cubic SrF₂ was studied in PBE0@PBE, where its calculated direct gap E_g,dir equals 9.965 eV. Within HSE06, C3 O9 Y2 (Cm, no. 8) is found to have an ion-clamped dielectric constant of 2.83, a lowest optical phonon frequency ω_opt(Γ) of 83 cm⁻¹ and a maximum zone-center phonon frequency with LO-TO splitting of 1662 cm⁻¹. Within PBE, Li2 O4 S1 (I4̄2d, no. 122) is found to have a ρ_calc of 2.38 g/cm3, an energy above the convex hull of competing phases of 33 meV per atom and a crystal binding energy relative to isolated atoms of 4.55 eV/atom. In the lab, Li2 O4 S1 (P21/c) shows a density of 2221 kg/m³. Within PBEsol, from the elastic constants, AcNi2Sn2 (P21/m) is found to have a longitudinal sound velocity v_l (polycrystalline average) of 3.86 km s⁻¹, a shear-wave speed in the polycrystal of 1.79 km s⁻¹ and an elastic Debye temperature of 217 K. Within r²SCAN, fcc Al is found to have an average volume per atom of 15.9 Å³/atom. In experiments on Al (Fm-3m), the volume is 16.60 Å³/atom (diffraction). Within r²SCAN, Cu3 O4 Pd1 (P2/c, no. 13) is found to have a maximum local magnetic moment of 0.59 μB, a μ_0M_s of 0.00 T and a ferromagnetic stabilization energy relative to the lowest competing magnetic order of -32 meV per magnetic atom. CaCo2Si2 (I4/mmm) was studied in phonons alone in r²SCAN, at 300 K, where its electron MFP at room temperature equals 14.6 nm. cubic Rb₂Se was studied in r²SCAN (remark: doubtful), where its harmonic mean of the directional hole effective masses equals 2.655 mₑ. Mn1 N2 Ta1 (Cmcm, no. 63) was studied in r²SCAN, where its average volume per atom equals 10.2 Å³/atom. Within HSE06@PBE, cubic Li₃Sb is found to have a calculated energy gap of 1.22 eV. In experiments on Li3Sb (Fm-3m), the band gap is 1.25 eV (β). fluorite-type HoH₂ was studied in r²SCAN, where its average volume per atom equals 11.3 Å³/atom. Experiment gives it a volume of 11.48 Å³/atom (diffraction). A 2D sheet of O1 Sn1 was studied in HSE06, where its ionization potential (IP) equals 5.99 eV. Within VASP (PBE+U), Si–Si in GaN is found to have a defect level position above E_v of 1.107 eV, a barrier to non-radiative hole capture of 0.576 eV, a log10(h⁺ capture coeff.) of -12.2 cm³/s and a radiative electron-capture coefficient C_n of 1.48 10⁻¹³ cm³/s. Within r²SCAN, N1 W1 Zr1 (P3m1, no. 156) is found to have a resistivity ρ at 300 K of 24.4 μΩ cm. Within PBEsol, fcc Ti (pressurized to 4 GPa) is found to have a resistivity ρ at 300 K of 33.5 μΩ cm. In the lab, Ti (α hcp, P63/mmc) at ambient pressure shows a resistivity of 42 μΩ cm. A 2D sheet of rhombohedral MoS₂ (1L) was studied in LDA, where its harmonic mean of the directional hole effective masses equals 0.357 mₑ. Co1 Fe2 Mn1 O6 (R3, no. 146) was studied in r²SCAN+U, where its ρ_calc equals 5.38 g/cm3. Br4 I2 Rb2 Se1 (I4/m, no. 87) was studied in r²SCAN+rVV10, where its static ε_r equals 9.1. Ca1 Ga1 H6 Na1 (Pc, no. 7) (spin-unpolarized) was studied in r²SCAN, where its average volume per atom equals 11.3 Å³/atom. Au1 Cu1 In2 (P3̄m1, no. 164) was studied in PBE, where its average volume per atom equals 21.2 Å³/atom. B5 Mn1 W4 (Cmcm, no. 63) was studied in r²SCAN, where its ρ_calc equals 14.02 g/cm3, its energy above the convex hull of competing phases equals 16 meV per atom, its crystal binding energy relative to isolated atoms equals 6.99 eV/atom and its DOS at E_F equals 0.35 per eV per atom. Within PBE, SnSe2 (I4/mcm) is found to have a calculated energy gap of 0.00 eV. Experiment gives SnSe2 (P-3m1) a band gap of 1.02 eV. B2 IrAl (Pm3̄m, no. 221) (pressurized to 4 GPa) was studied in PET-MAD-S 1.6 (machine-learned potential), where its average volume per atom equals 13.2 Å³/atom. Within EAM (force field), Al1 Cu1 Ti2 (P3m1, no. 156) (remark: without LO-TO splitting) is found to have a highest phonon wavenumber at q = 0 (without LO–TO splitting) of 284 cm⁻¹.